DFT results

PBEsol gives Co₂Fe₄Ti₇ in C2/m an electronic density of states near the Fermi level (within about 0.4 eV) of 1.222 states/eV per atom, a spin polarization near EF of -12.73 % and a maximum spin magnetic moment on a single atom of 1.073 μ_B.

r2SCAN+SOC gives Ba₂MgP₂ in Cmc2₁ an undoped thermopower at 600 K with ∇T along a of -450 μV/K, an undoped thermopower at 900 K with ∇T along a of -380 μV/K, an undoped b-axis Seebeck coefficient at 600 K of -405 μV/K, an undoped b-axis Seebeck coefficient at 900 K of -335 μV/K, a Seebeck tensor component Scc at 600 K without doping of -377 μV/K and a Seebeck tensor component Scc at 900 K without doping of -344 μV/K.

r2SCAN gives rhodium silicide (RhSi) in P2₁/c an elastic tensor component C44 of 116 GPa, an elastic tensor component C55 of 102 GPa, an elastic tensor component C66 of 136 GPa, an elastic tensor component C15 of -5.9 GPa, an elastic tensor component C25 of 5.3 GPa and an elastic tensor component C35 of -52.9 GPa.

MS-B86bl gives Tl2NbBr6 in C2/m (remark: doubtful: it includes the strain energy of another functional's geometry) a formation energy per atom of -0.8 eV/atom.

r2SCAN+rVV10 with HSE06 band edges predicts that YF₃(111) on TlBiS₂(101̄1) has a valence band step from TlBiS₂ to YF₃ of -5.71 eV and a conduction band step from TlBiS₂ to YF₃ of 4.21 eV.

optB86b-vdW predicts that Ag₃Cu₄Hf₄Pd in I4mm (remark: doubtful: it includes the strain energy of another functional's geometry) has an alloy formation enthalpy from the P4/mmm parent compounds HfPdCu and HfAgCu of -6.851 meV atom⁻¹.

GFN1-xTB (tight binding) gives Al₂As₃Ga in C222 a volume of 22 Å³/atom.

r2SCAN gives Al₃Mo₂Zn₉ in P3̄m1 (remark: metallic, and in good metals electrons carry most of the heat) a Pugh's ratio B/G of 1.88, a longitudinal sound velocity of 5.48 km s⁻¹, a transverse speed of sound of 3.06 km s⁻¹, a vm of 3.40 km s⁻¹, a Debye temperature (ΘD) of 404 K and a minimum lattice thermal conductivity κ_min of 1.0 W/m-K.

r2SCAN+rVV10 predicts that Al₂Br₇K in P2₁/c (remark: without LO-TO splitting) has a highest optical phonon frequency at Γ of 459 cm⁻¹.

r2SCAN gives hausmannite (trimanganese tetroxide) a volume of 11 Å³/atom. Experiment gives it a volume of 11.21 Å³/atom (diffraction).

r2SCAN+rVV10 gives C₁₀H₁₈N₂O₇Zn in P1̄ a Pugh's ratio B/G of 2.84, a longitudinal sound velocity of 4.64 km s⁻¹, a transverse speed of sound of 2.27 km s⁻¹, a vm of 2.55 km s⁻¹, a Debye temperature (ΘD) of 370 K and a minimum lattice thermal conductivity κ_min of 1.2 W/m-K.

r2SCAN predicts that Al₄Au₈Sr in I4/mmm has a partial DOS of Sr 4d states at EF per eV and Sr atom of 0.49, a partial DOS of Au 5d states at EF per eV and Au atom of 0.10 and a partial DOS of Al 3p states at EF per eV and Al atom of 0.34.

G0W0@PBEsol predicts that TiMnSn4 in P6222 has a τe at 2 eV (G₀W₀, PBEsol starting point) of 4.0 fs, a hot-electron inelastic scattering length at 2 eV by G0W0 starting from PBEsol of 0.7 nm, a hot-electron inelastic scattering length at 5 eV by G0W0 starting from PBEsol of 0.4 nm, a τh at 2 eV (G₀W₀, PBEsol starting point) of 4.0 fs, a hole inelastic mean free path at 2 eV (G0W0 on top of PBEsol) of 0.8 nm and a PBEsol-based G₀W₀ electron inelastic mean free path ratio (majority over minority spin) at 2 eV of 1.86.

r2SCAN predicts that YZn4Ge2 in Pbam has a volume of 18 Å³/atom.

r2SCAN gives C15b Laves phase Cu₄MgSn an energy of the highest-frequency phonon mode of 39 meV.

r2SCAN+rVV10 gives BeCl₃Fr in C2/m a ⟨V_Bader⟩(Fr) of 41.3 Å^3, a ⟨V_Bader⟩(Be) of 1.8 Å^3 and a ⟨V_Bader⟩(Cl) of 33.4 Å^3.